Simulation summary

In the lab, ScN (Fm-3m) shows a highest zone-centre phonon of 340.7 cm⁻¹ (film, spectroscopic ellipsometry). r2SCAN predicts that rock-salt ScN (under biaxial strain of -0.5% in the (001) plane) (remark: without LO-TO splitting) has a highest zone-center phonon of 320 cm-1.

r2SCAN predicts that chalcopyrite CuBS2 (-1% [110] uniaxial strain) has a lowest optical phonon at the zone centre (negative if imaginary) of 104.4 cm⁻¹, a mean electronic relative permittivity of 7.811 and a long-wavelength refractive index (mean over directions) of 2.795.

r2SCAN gives the inner-shell 2p electrons of Mg atoms in ordered Mg0.5Zn0.5SiP2 (space group I-4, No. 82) (reference: magnesium, in space group 194) a binding energy from the valence band top of 48.81 eV, a binding energy shift of -0.69 eV, an initial state part of the shift of -1.59 eV and a screening part of the shift of 0.89 eV.

PBEsol predicts that LaSe2(100) surface (space group Immm, No. 71) (6.4 Å thick) has a work function of 4.14 eV.

r2SCAN+DMFT at 600 K gives HfV(BO3)2 (space group R-3, No. 148) (double counting: following, bands: r2scan, kelvin: 600) a magnetic ions' share of the states at the poorer edge of the gap by DMFT, taken as 0 if there is no gap or a wide band sets it of 4 %.

HSE06 predicts that CdCoNiPb (space group F-43m, No. 216) (in the CdRhNiPb lattice) has a lowest optical phonon at the zone centre (negative if imaginary) of 118.1 cm⁻¹.

r2SCAN+rVV10 shifted to the HSE06 gap predicts that C10H8CoN2S2 (space group C2/c, No. 15) has a refractive index at 589 nm (at 18° from c) of 1.78, a refractive index at 589 nm (along b) of 2.04 and a refractive index at 589 nm (at 27° from a) of 2.09.

r2SCAN predicts that orthorhombic LaYO3 (space group Pnma) has an electron Frohlich coupling of 5.81 and a mean longitudinal polar phonon of 56 meV.

r2SCAN predicts that LaCoSn6 (space group P4/mmm) (at 1 GPa) has a volume of 25.9 Å³/atom.

r2SCAN+rVV10 predicts that Ba2LaUS6 (space group P2_1/c, No. 14) has an energy above hull of 0.0 meV/atom, a cohesive energy of 5.54 eV/atom, a density of 4.88 g/cm³ and a formation energy with spin-orbit coupling of -2.234 eV/atom.

PET-MAD-S 1.6+D3(BJ) (machine-learned potential) gives SbS2 (space group C2/m, No. 12) (+1% biaxial strain parallel to (001), zero out-of-plane strain) an energy relative to the unstrained cell of 1.326 meV/atom and a mean in-plane stress, positive in tension of 0.904 GPa.

r2SCAN predicts that La2NbIr3Ge4 (space group P-4m2, No. 115) has a colour CIELAB (L*) of 74, a colour CIELAB (a*) of 0.00, a colour CIELAB (b*) of 1 and a colour CIELAB (C*) of 1.

r2SCAN gives ordered Ga0.5Al0.5N (space group Pmc2_1, No. 26) (remark: signs depend on the cell's orientation) a piezoelectric stress coefficient (e15) of -0.32 C/m², a piezoelectric stress coefficient (e24) of -0.32 C/m², a piezoelectric stress coefficient (e31) of -0.50 C/m², a piezoelectric stress coefficient (e32) of -0.48 C/m² and a piezoelectric stress coefficient (e33) of 1.03 C/m².

r2SCAN gives MgAg2Ga2 (space group R-3m, No. 166) a field gradient Vzz (Mg) of 0.07 ×10²¹ V/m², a field gradient's asymmetry (Mg) of 0.00, a quadrupole coupling size (Mg) of 0.327 MHz, a highest NQR line (Mg) of 0.098 MHz, a field gradient Vzz (Ag) of 2.66 ×10²¹ V/m² and a field gradient's asymmetry (Ag) of 0.00.

r2SCAN+rVV10 gives Ag3SnTe4 (space group I-42m, No. 121) a bulk modulus of 47 GPa.

r2SCAN gives YMg8Cu4 (space group I4/mmm, No. 139) an electrons outside the atoms per formula unit of 0.28.